Computed values

PbBiVO5 in P-1 was studied in DFT-r2SCAN, where its theoretical lowest direct bandgap equals 3.15 eV and its theoretical band gap including spin-orbit coupling equals 2.99 eV.
Within DFT-HSE06, orthoferrite ytterbium ferrite in Pnma is found to have a theoretical lowest direct bandgap of 3.62 eV. In experiments on it, the optical gap is 2.1 eV (orthorhombic).
Ba2YGaTe5 in Cmc21 (on the r2SCAN+rVV10 structure) was studied in G₀W₀@PBE, where its theoretical lowest direct bandgap equals 1.25 eV. Measurements on it find a band gap of 1.08 eV (powder, diffuse reflectance).
rutile cobalt(II) fluoride was studied in MS2, where its theoretical lowest direct bandgap equals 2.37 eV.
Within DFT-HSE06, Ti2(SO4)3 in P-1 is found to have a theoretical lowest direct bandgap of 2.91 eV.
Within DFT-HSE06, AgGeH₂F₈ in P1̄ is found to have a theoretical lowest direct bandgap of 3.21 eV.
GaAl₃O₆ in R3̄ was studied in DFT-HSE06, where its theoretical lowest direct bandgap equals 6.94 eV. Experiment gives GaAl3O6 (alloy, R-3c) a band gap of 7.88 eV (film, XPS energy-loss onset).
AsP3 in Cm was studied in DFT-HSE06, where its theoretical lowest direct bandgap equals 0.44 eV, its theoretical band gap including spin-orbit coupling equals 0.44 eV and its theoretical direct band gap with SOC equals 0.44 eV.
C22H24N2O6 in P-1 was studied in r2SCAN+rVV10, where its theoretical lowest direct bandgap equals 1.89 eV.
Within r2SCAN+U, Li₂NiCo(PO₄)₂ in P2₁/m is found to have a theoretical lowest direct bandgap of 3.51 eV.
C₈H₂₂Al₂F₂N₂O₈P₂ in P1̄ was studied in DFT-HSE06, where its theoretical lowest direct bandgap equals 7.67 eV and its theoretical band gap including spin-orbit coupling equals 7.66 eV.
cadmium silicon phosphide chalcopyrite was studied in DFT-HSE06, where its theoretical lowest direct bandgap equals 2.00 eV and its theoretical band gap including spin-orbit coupling equals 2.00 eV. Measurements on CdSiP2 (I-42d) find a smallest direct gap of 2.71 eV (chalcopyrite, 90 K, thermoreflectance) and a band gap of 2.2 eV (chalcopyrite, 298 K).